Si2BP (I-42d) was studied in r²SCAN, where its CV,m at 50 K equals 4.0 J/(mol K), its CV,m at 100 K equals 20.0 J/(mol K), its CV,m at 200 K equals 51.2 J/(mol K), its CV,m at 298 K equals 69.6 J/(mol K), its CV,m at 600 K equals 90.0 J/(mol K) and its CV,m at 1000 K equals 96.0 J/(mol K).
Ag2CuAlSe4 (I-4) (+3.6% uniaxial strain along [001], other dimensions held) was studied in PBEsol+DMFT, where its electronic specific heat coefficient equals 18.600 mJ/(mol K²).
Within r²SCAN, RbB3N2H12 (P21/c) is found to have a phonon entropy at 50 K of 27 J/(mol K), a phonon entropy at 100 K of 67 J/(mol K), a phonon entropy at 200 K of 133 J/(mol K), a phonon entropy at 298 K of 189 J/(mol K), a phonon entropy at 600 K of 337 J/(mol K) and a phonon entropy at 1000 K of 491 J/(mol K).
Within r2SCAN+rVV10, non-crystalline In0.68Si0.26Al0.06O1.63 (remark: a learned potential made the glass) is found to have a lattice vibrational entropy at 300 K of 2.37 k_B per atom and a zero-point energy per atom of 74.7 meV per atom.
Ca5Ga2N4 (Cmce) was studied in r²SCAN, where its average atomic volume at 300 K equals 17.67 Å³ per atom, its theoretical density at a temperature of 300 K equals 3.38 g/cc, its static bulk modulus B0 equals 75 GPa, its incompressibility at 0 K equals 73 GPa, its incompressibility at 300 K equals 71 GPa and its heat capacity at constant pressure (T = 300 K) equals 239 J/(mol K). In experiments on Ca5Ga2N4 (phase not stated), the density is 3.42 g/cm³ (orthorhombic, X-ray density).
Within r²SCAN, Mg6PdAg3 (P2_1/m) is found to have an E_hull of 23 meV per atom, a cohesive energy of 2.57 eV atom⁻¹, a density of states at the Fermi level of 0.28 per eV per atom, a γ_band of 6.6 mJ/(mol K²) and a calculated density of 5.27 g/cc.
Within r²SCAN, MnPd4Te (C2/m) is found to have an E_hull of 88 meV per atom, a cohesive energy of 3.97 eV atom⁻¹, a density of states at the Fermi level of 0.37 per eV per atom, a γ_band of 5.22 mJ/(mol K²), a calculated density of 10.44 g/cc and a formation energy with SOC of -0.310 eV atom⁻¹.
Pd8Sn2Te (I4/mmm) was studied in r²SCAN, where its E_hull equals 26 meV per atom, its cohesive energy equals 4.21 eV atom⁻¹, its density of states at the Fermi level equals 0.40 per eV per atom, its γ_band equals 10.3 mJ/(mol K²), its calculated density equals 10.79 g/cc and its formation energy with SOC equals -0.423 eV atom⁻¹.
Within r²SCAN, Rh4SnGe3 (Pm) is found to have an E_hull of 46 meV per atom, a cohesive energy of 5.09 eV atom⁻¹, a density of states at the Fermi level of 0.48 per eV per atom, a γ_band of 9.12 mJ/(mol K²), a calculated density of 9.66 g/cc and a formation energy with SOC of -0.506 eV atom⁻¹.
PdSO4 (C2/c) was studied in r2SCAN, harmonic, at constant volume, where its harmonic phonon specific heat Cph at 298 K using the r2SCAN functional equals 96.6 J/(mol K).
The (001) surface of Ti2VC2 (C2/m) (5.5 Å film) was studied in PBEsol+DMFT, where its electronic specific heat coefficient equals 11.915 mJ/(mol K²).
Within PBEsol+DMFT, Hf3TiC4 (Pm-3m) is found to have an electronic specific heat coefficient of 2.544 mJ/(mol K²).
the Ni4Zn(10-11) surface (R-3m) (6.5 Å film) was studied in PBEsol+DMFT, where its electronic specific heat coefficient equals 114.85 mJ/(mol K²).
Within r2SCAN+rVV10, harmonic, LiInSi2O6 clinopyroxene is found to have a r2SCAN ratio of the top to the bottom of the first phonon gap (1 if gapless) of 1.03, a r2SCAN zero-point vibrational energy of 89.2 meV per atom and a r2SCAN vibrational entropy at 298 K of 151 J/(mol K).
W3MnB3 (Cmcm) was studied in r²SCAN, where its E_hull equals 34 meV per atom, its cohesive energy equals 6.91 eV atom⁻¹, its density of states at the Fermi level equals 0.41 per eV per atom, its γ_band equals 6.72 mJ/(mol K²), its calculated density equals 14.51 g/cc and its formation energy with SOC equals -0.366 eV atom⁻¹.
Within harmonic phonons (r2SCAN+U, with PBEsol+U's Born charges), Li5Mn7O16 (P2/m) is found to have a first phononic bandgap edge ratio f_upper/f_lower from r2SCAN+U (1 when there is no gap) of 1, a zero-point energy (r2SCAN+U) of 80.0 meV per atom, a r2SCAN+U vibrational entropy S_vib at 298 K of 375 J/(mol K) and a r2SCAN+U harmonic constant-volume heat capacity at 298 K of 487 J/(mol K).
Ca2Co2Rh3B4 (Fmmm) was studied in r²SCAN, where its E_hull equals 33 meV per atom, its cohesive energy equals 5.49 eV atom⁻¹, its density of states at the Fermi level equals 0.38 per eV per atom, its γ_band equals 9.9 mJ/(mol K²) and its calculated density equals 6.59 g/cc.
MoSi2-type Ti2Zn was studied in PBEsol+DMFT, where its electronic specific heat coefficient equals 8.709 mJ/(mol K²).
Within r²SCAN, rutile MgF2 (P4_2/mnm) is found to have a min. optical phonon freq. at Γ (imag. as negative) of 84.52 cm^-1, an orientation-averaged linear thermal expansion coefficient αL(300 K) of 8.800 ×10⁻⁶ K⁻¹, a linear thermal expansivity normal to the c-axis at 300 K of 7.482 ×10⁻⁶ K⁻¹, a linear expansion coefficient α∥c at 300 K of 11.44 ×10⁻⁶ K⁻¹, a Grüneisen parameter at 300 K of 0.935 and a heat capacity at constant pressure (300 K) of 60.18 J/(mol K). In the lab, MgF2 (P42/mnm) shows a linear thermal expansion coefficient of 10.7 10⁻⁶/K (Kodak Irtran 1), a linear thermal expansion coefficient of 9.5 10⁻⁶/K (in the basal plane, 293 K), a linear thermal expansion coefficient of 14 10⁻⁶/K (tetragonal, along c), a Grüneisen parameter of 1.22 and a heat capacity of 61.6 J/(mol K) (298 K).
Cu6CmO8Cl (Fm-3m) was studied in r²SCAN, where its E_hull equals 0.0 meV per atom, its cohesive energy equals 4.41 eV atom⁻¹, its density of states at the Fermi level equals 0.14 per eV per atom, its γ_band equals 0.40 ×10⁻⁴ k_B/K per atom, its calculated density equals 6.64 g/cc and its M_tot equals 7 μB per formula unit.
Within r²SCAN, TiPt5As (P4/mmm) is found to have an E_hull of 48 meV per atom, a cohesive energy of 5.77 eV atom⁻¹, a density of states at the Fermi level of 0.67 per eV per atom, a γ_band of 11.13 mJ/(mol K²), a calculated density of 16.33 g/cc and a formation energy with SOC of -0.601 eV atom⁻¹.
Sc3PtCu2In3 (P-62m) was studied in r²SCAN, where its E_hull equals 60 meV per atom, its cohesive energy equals 4.24 eV atom⁻¹, its density of states at the Fermi level equals 0.51 per eV per atom, its γ_band equals 10.71 mJ/(mol K²), its calculated density equals 7.78 g/cc and its formation energy with SOC equals -0.595 eV atom⁻¹.
ErTi2Ga4 (I4/mmm) was studied in r²SCAN, where its phonon entropy at 50 K equals 25.2 J/(mol K), its phonon entropy at 100 K equals 81.9 J/(mol K), its phonon entropy at 200 K equals 176.4 J/(mol K), its phonon entropy at 298 K equals 240.8 J/(mol K), its phonon entropy at 600 K equals 359.1 J/(mol K) and its phonon entropy at 1000 K equals 447.3 J/(mol K).
Within r2SCAN+U, quasi-harmonic to first order, at constant pressure, with the electrons' part, if any, BaV10O17 (C2/c) is found to have an isobaric heat capacity Cp at 300 K from r2SCAN with a Hubbard U correction of 529 J/(mol K).